{"compound": "(113) SmCuSb2 surface", "space_group": "P4/nmm", "method": "r2SCAN meta-GGA", "E_vac − E_F [eV]": 4.23}
{"compound": "Y6AgGa2", "space_group": "Immm", "method": "r2SCAN meta-GGA", "450 nm reflectance [%]": 48, "550 nm reflectance [%]": 52, "633 nm reflectance [%]": 51, "650 nm reflectance [%]": 51}
{"compound": "Ce8C3O4N", "space_group": "R-3m", "method": "r2SCAN meta-GGA", "DOS at E_F [per eV per atom]": 0.69}
{"compound": "Mn6O7F5", "space_group": "P1", "method": "r²SCAN+U", "magnetic polarization J [T]": 1.41}
{"compound": "Y4Zr3O12", "space_group": "P-1", "method": "HSE06 hybrid DFT", "computed band-gap energy [eV]": 5.87}
{"compound": "MgCoRuGe", "space_group": "F-43m", "method": "r2SCAN meta-GGA", "DOS at E_F [per eV per atom]": 0.28}
{"compound": "Er2Si2O7", "space_group": "C2/m", "system": "neutral vacancy on the oxygen sublattice (VO), Wyckoff position 2c at (0, 0, 0.5), O-rich limit", "method": "r2SCAN meta-GGA", "defect formation energy (no ionic relaxation) [eV]": 6.72, "change in total magnetization ΔM (4f moments not counted) [μ_B]": 0.0}
{"compound": "YAg3Al2", "space_group": "Cmcm", "method": "r2SCAN meta-GGA", "DOS at E_F [per eV per atom]": 0.49}
{"compound": "Ga4GeSb2Te", "space_group": "I-42m", "system": "germanium-site nitrogen (NGe), in the growth regime where the defect forms most readily", "method": "r²SCAN+rVV10 with HSE06 band edges", "formation energy ΔE_f with the Fermi level at the center of the bandgap [eV]": 2.60}
{"compound": "TiAl3-type VPd3", "system": "shear strain of +1.5% between the [100] and [001] directions", "method": "SevenNet-l3i5 (machine-learned potential)", "frequency of the lowest Γ-point optical mode (negative values denote imaginary frequencies) [1/cm]": 116.7}
{"compound": "AgHfO(PO4)", "space_group": "C2/c", "system": "T = 300 K", "method": "r2SCAN meta-GGA", "κ_ph [W/m-K]": 1.5, "lattice contribution to thermal conductivity in the isotopically pure limit [W/m-K]": 1.5, "κ_L at 100 nm grain size [W/m-K]": 1.4, "lattice heat diffusivity [mm²/s]": 0.67, "heat capacity at constant volume (C_v) [MJ/(m³ K)]": 2.26}
{"compound": "HfZr2", "space_group": "Pnma", "method": "r2SCAN meta-GGA", "optical absorption per unit volume of a small spherical particle in water between 400 and 700 nm [μm²/μm³]": 11, "optical absorption per unit volume of a small spherical particle in water between 700 and 1350 nm [μm²/μm³]": 3.9}
{"compound": "NbSiO4", "space_group": "I41/amd", "method": "r2SCAN meta-GGA", "root-mean-square displacement of niobium along the c axis at 298 K [angstrom]": 0.046, "u_rms,⊥c(Nb, 298 K) [angstrom]": 0.053, "root-mean-square displacement of silicon along the c axis at 298 K [angstrom]": 0.045, "u_rms,⊥c(Si, 298 K) [angstrom]": 0.061, "root-mean-square displacement of oxygen along the c axis at 298 K [angstrom]": 0.061, "u_rms,⊥c(O, 298 K) [angstrom]": 0.084}
{"compound": "P63/mmc Pt2B(0001) on Pm-3m NdCd(110)", "method": "r²SCAN+rVV10", "interface separation energy [J/m2]": 3.49, "d_min (film–substrate) [angstrom]": 2.71, "Φ(Pt2B) − Φ(NdCd) [eV]": 1.80}
{"compound": "thortveitite-type Sc2Ge2O7", "space_group": "C2/m", "method": "DFT-LDA", "computed band-gap energy [eV]": 4.31}
{"compound": "BaMgO2", "space_group": "P4/nmm", "method": "DFT (PBEsol)", "remark": "doubtful", "hole effective mass (harmonic mean over directions) [mₑ]": 1.460}
{"compound": "P-4m2 InGaAs2(112) [zincblende (110)] covered by I-42d AgInS2(110), coincidence cell 2", "method": "r²SCAN+rVV10 with dielectric-dependent hybrid r²SCAN band edges", "remark": "not checked against measurements", "hole barrier from AgInS2 into InGaAs2 [eV]": -1.05, "electron barrier from InGaAs2 into AgInS2 [eV]": 0.12}
{"compound": "MgLa2FeSe6", "space_group": "R-3", "method": "DFT (PBEsol)", "ΔE_f [eV per atom]": -1.21}
{"compound": "CsCoNpS3", "space_group": "Cmcm", "method": "r²SCAN+rVV10", "formation energy relative to the convex hull [meV atom⁻¹]": 0.0, "E_coh per atom [eV per atom]": 4.82, "ρ [g cm⁻³]": 5.60, "ΔH_f (incl. SOC) [eV per atom]": -1.487}
{"compound": "Ag2CuPdF6", "space_group": "P21/c", "method": "r2SCAN meta-GGA", "formation energy relative to the convex hull [meV atom⁻¹]": 9, "E_coh per atom [eV per atom]": 3.34, "ρ [g cm⁻³]": 6.29}
{"compound": "(11-23) Ca2Zr7O16 surface", "space_group": "R-3", "system": "terminated by 5 O, with 3 O beneath", "method": "r2SCAN meta-GGA", "surface energy per unit area [J/m2]": 0.97}
{"compound": "La6P3OS2", "space_group": "C2/m", "method": "r²SCAN+rVV10", "optical absorption per unit volume of a small spherical particle in water between 400 and 700 nm [μm²/μm³]": 9.6, "optical absorption per unit volume of a small spherical particle in water between 700 and 1350 nm [μm²/μm³]": 25}
{"compound": "Rb2Pu2VSe6", "space_group": "C2/m", "method": "r²SCAN+rVV10", "formation energy relative to the convex hull [meV atom⁻¹]": 56, "E_coh per atom [eV per atom]": 4.26, "ρ [g cm⁻³]": 5.81, "ΔH_f (incl. SOC) [eV per atom]": -1.518}
{"compound": "In7GaP8", "space_group": "F-43m", "method": "r²SCAN+SOC", "remark": "The undoped crystal's own electrons and holes change the coefficient by 10 μV/K or more up to 10¹⁸ per cm³ at 900 K, and the second set's often at heavier doping and lower temperature too. Those values hang on the gap, and on giving electrons and holes the same relaxation time. r2SCAN usually makes a gap too narrow. HSE06 gives these bands a gap of 1.42 eV", "intrinsic electrical conductivity divided by the relaxation time at 600 K [×10¹⁸ per Ω m s]": 0.00021, "intrinsic electrical conductivity divided by the relaxation time at 900 K [×10¹⁸ per Ω m s]": 0.011}
{"compound": "LiTb2Bi4", "space_group": "P-4m2", "method": "r²SCAN+rVV10", "ρ [g cm⁻³]": 10.00, "signed distance to the hull of all other phases (positive above) [meV atom⁻¹]": 112, "DOS at the Fermi level [per eV per atom]": 0.40}
{"compound": "BiCuZrS4", "space_group": "Imma", "method": "r2SCAN meta-GGA", "rms atomic displacement of bismuth per Cartesian direction at 0 K [angstrom]": 0.036, "rms atomic displacement of copper per Cartesian direction at 0 K [angstrom]": 0.054, "rms atomic displacement of zirconium per Cartesian direction at 0 K [angstrom]": 0.041, "rms atomic displacement of sulfur per Cartesian direction at 0 K [angstrom]": 0.051}
{"compound": "α-Zr", "space_group": "P63/mmc", "method": "r2SCAN meta-GGA", "volume [A^3/atom]": 23.5, "measured": "volume 23.28 Å³/atom (diffraction)"}
{"compound": "rhombohedral Sb", "space_group": "R-3m", "method": "DFT (PBEsol)", "remark": "without LO-TO splitting", "highest phonon wavenumber at q = 0 (without LO–TO splitting) [1/cm]": 140, "measured": "highest zone-centre phonon 150.8 cm⁻¹ (single crystal, 290 K, femtosecond pump-probe reflectivity)"}
{"compound": "CsScBr4", "space_group": "C2/c", "method": "r²SCAN+rVV10", "conduction-band effective mass [mₑ]": 8.30}
{"compound": "K3VS4", "space_group": "Pnma", "method": "r²SCAN+rVV10", "K-projected ⟨ω_ph⟩ [1/cm]": 111, "V-projected ⟨ω_ph⟩ [1/cm]": 318, "S-projected ⟨ω_ph⟩ [1/cm]": 210}
{"compound": "ScCd3AlO6", "space_group": "R3m", "system": "4 GPa", "method": "evGW@r²SCAN", "computed band-gap energy [eV]": 2.46}
{"compound": "BaIr", "space_group": "R-3m", "method": "r²SCAN+rVV10", "interlayer sliding barrier [meV Å⁻²]": 0.11, "energy barrier for interlayer sliding at the more resistant gap if two exist [meV Å⁻²]": 0.11}